{"compound": "β-Mg2P2O7", "system": "Sc incorporated on the Mg sublattice, at the allowed chemical potentials that minimize its formation energy", "method": "r2SCAN with HSE06 band edges", "defect formation energy of the +1 charge state for EF at the valence band edge [eV]": -3.05, "defect formation energy of the 0 charge state for EF at the valence band edge [eV]": 2.91}
{"compound": "BaSr2Fe4Ru2Ge6", "space_group": "I4/mmm", "system": "double counting: fixed, bands: r2scan, kelvin: 600", "method": "r2SCAN+DMFT at 600 K with a fixed double counting", "smaller of the magnetic-ion shares of the valence and conduction band edge states in DMFT, taken as 0 when no gap exists or a wide band sets it [%]": 0.00}
{"compound": "Zn(0001)–WSi-terminated W5Si3(110) interface", "method": "r2SCAN+rVV10", "interface separation energy [J m-2]": 2.85, "interfacial work of adhesion (bounded above by 2γ of the metal) [J m-2]": 1.15, "contact angle θ [degrees]": 0, "equilibrium interfacial distance d0 [angstrom]": 2.00}
{"compound": "monoclinic Lu2NiSi6 (lutetium nickel silicide)", "space_group": "No. 12", "system": "(11-1) surface plane, spin-unpolarized", "method": "r²SCAN", "surface energy σ [J m-2]": 1.5}
{"compound": "monoclinic Mn2V2O7 (manganese vanadium oxide)", "space_group": "No. 14", "method": "HSE06", "computed smallest direct gap [eV]": 2.69, "experiment": "Mn2V2O7 (phase not stated): smallest direct gap = 1.75 eV (film, UV-visible absorption)"}
{"compound": "RhPt6Ag3", "space_group": "P3m1", "method": "vdW-DF-cx", "N(E) within ~0.2 eV of EF [states/eV per atom]": 1.164, "largest atomic spin magnetic moment [μB]": 0.050}
{"compound": "chalcopyrite ZnGeSb2", "method": "r2SCAN+rVV10", "effective mass of electrons in the (001) plane [mₑ]": 0.077, "electron effective mass along c [mₑ]": 0.067}
{"compound": "AgMgVO4", "space_group": "Pnma", "system": "Mg on V's site", "method": "r2SCAN with HSE06 band edges", "remark": "further charges may be stable", "relaxation energy for hole capture in charge state -2 [eV]": 0.54, "average phonon energy ⟨ħω⟩ for hole trapping at a defect of charge -2 [meV]": 46, "HR factor S, lower limit (h⁺ capture, charge state -2)": 11.7}
{"compound": "V4CN", "space_group": "P21/c", "method": "r²SCAN", "dNN(V–N) [angstrom]": 1.97, "dNN(V–C) [angstrom]": 1.99}
{"compound": "triclinic MoSe6ICl6", "space_group": "No. 2", "method": "r2SCAN+U+rVV10", "abs(CQ) for I [MHz]": 2326, "highest nuclear quadrupole resonance frequency of iodine [MHz]": 698}
{"compound": "monoclinic LiBeF3 (lithium beryllium fluoride)", "space_group": "No. 15", "method": "r²SCAN", "atomic volume [Å^3/atom]": 9}
{"compound": "L12 Pt3Co", "system": "ε_[110] = +1.5%, uniaxial", "method": "BEEF-vdW", "remark": "doubtful", "magnetic moment [μB/atom]": 0.8, "experiment": "unstrained Co0.25Pt0.75 (Pm-3m): saturation moment per atom = 0.7 μB"}
{"compound": "alpha-Sr3P2O8", "space_group": "No. 166", "system": "mobile electrons", "method": "r2SCAN + spin-orbit coupling", "maximum PF/τ at 300 K [×10¹⁰ W/(m K² s)]": 11, "maximum PF/τ at 600 K [×10¹⁰ W/(m K² s)]": 28, "maximum PF/τ at 900 K [×10¹⁰ W/(m K² s)]": 48}
{"compound": "Pm-3m BaSnO3(110) on Fm-3m ZrO2(110)", "method": "r2SCAN+rVV10", "work of separation per unit area [J m-2]": 1.80, "smallest cross-interface atomic separation [angstrom]": 2.01, "interfacial dipole shift [eV]": 0.621}
{"compound": "orthorhombic VWMo2Se8 (vanadium tungsten molybdenum selenide)", "space_group": "No. 44", "method": "rev-vdW-DF2", "E_f [eV atom⁻¹]": -0.6}
{"compound": "cubic Be4Ge5Sb6Te", "space_group": "No. 216", "method": "HSEsol", "E_f [eV atom⁻¹]": -0.1}
{"compound": "monoclinic SnCdCu2TeS3", "space_group": "No. 8", "method": "r2SCAN+D3(BJ)", "ΔE_mix vs. I-42m Cu2CdSnTe4 and I-42m Cu2CdSnS4 [meV atom⁻¹]": 26.82}
{"compound": "Fe3Al5", "space_group": "P4/mmm", "system": "(110) surface, 4.1 Å film", "method": "r²SCAN", "N(E) within ~0.2 eV of EF [states/eV per atom]": 0.456, "DOS spin polarization near EF [%]": -47.77, "largest atomic spin magnetic moment [μB]": 2.506}
{"compound": "orthorhombic Y-Zn-Ga compound Y2Zn3Ga", "space_group": "No. 25", "method": "r²SCAN", "width of the hyperbolic region [eV]": 0.00, "absorptive part ε2 of the interband dielectric function averaged from 800 to 2500 nm": 22}
{"compound": "rhombohedral ScGaO3 (scandium gallium oxide)", "space_group": "No. 148", "method": "r²SCAN", "remark": "without LO-TO splitting", "highest-frequency Γ mode without LO–TO splitting [cm-1]": 678}
{"compound": "monoclinic PdH2S4O14", "space_group": "No. 14", "method": "r2SCAN+rVV10", "computed energy gap [eV]": 1.9}
{"compound": "hexagonal Sr-Co-In compound SrCo2In9", "space_group": "No. 191", "method": "r2SCAN with the coupling to phonons", "r2SCAN electronic specific heat coefficient γ, including any spin-orbit correction [mJ/(mol K²)]": 6.46}
{"compound": "rhombohedral ordered Sn0.5Ge0.5Sb", "space_group": "No. 166", "method": "r2SCAN+rVV10", "atomic volume [Å^3/atom]": 26}
{"compound": "orthorhombic Ti-Ag-Au compound TiAgAu4", "space_group": "No. 47", "method": "r²SCAN", "Fermi-level DOS including spin-orbit effects [per eV per atom]": 0.50}
{"compound": "semseyite (Pb9Sb8S21)", "method": "PET-OMat-S (machine-learned potential)", "atomic volume [Å^3/atom]": 28, "experiment": "volume = 25.10 Å³/atom (diffraction)"}
{"compound": "Ba2Se3S", "space_group": "P1", "system": "at 300 K", "method": "r2SCAN+rVV10", "lattice thermal conductivity (κl) along [100] [W/(m K)]": 1.7, "κph ∥ b [W/(m K)]": 1.6, "LTC along the c-axis [W/(m K)]": 1.9}
{"compound": "rhombohedral Al5In2As4P3", "space_group": "No. 160", "system": "pressurized to 2 GPa", "method": "r²SCAN", "atomic volume [Å^3/atom]": 23}
{"compound": "orthorhombic Ti-Ru compound TiRu7", "space_group": "No. 42", "method": "r²SCAN", "N(E) within ~0.2 eV of EF [states/eV per atom]": 0.877}
{"compound": "Sr2Pt4As3", "space_group": "I-4m2", "method": "r²SCAN", "atomic volume [Å^3/atom]": 21}
{"compound": "orthorhombic CaYCuSi3 (calcium yttrium copper silicide)", "space_group": "No. 69", "method": "r²SCAN", "main component Vzz of the EFG tensor at Ca [×10²¹ V/m²]": -0.68, "Ca quadrupolar asymmetry parameter ηQ": 0.02, "abs(CQ) for Ca [MHz]": 0.670, "highest nuclear quadrupole resonance frequency of calcium [MHz]": 0.144, "main component Vzz of the EFG tensor at Y [×10²¹ V/m²]": -1.23, "Y quadrupolar asymmetry parameter ηQ": 0.36}
{"compound": "orthorhombic W-Ni-Ir compound W3Ni2Ir2", "space_group": "No. 65", "method": "r²SCAN", "B0 [GPa]": 325}
{"compound": "orthorhombic Ba2OS", "space_group": "No. 31", "method": "r2SCAN+rVV10 and r2SCAN", "average ħω_LO [meV]": 39}